Values from experiment

KNa2P3O9 (P-1, Z = 2, diffraction) | lab-measured | unit cell volume 403.5 Å³, or 13.45 Å³ per atom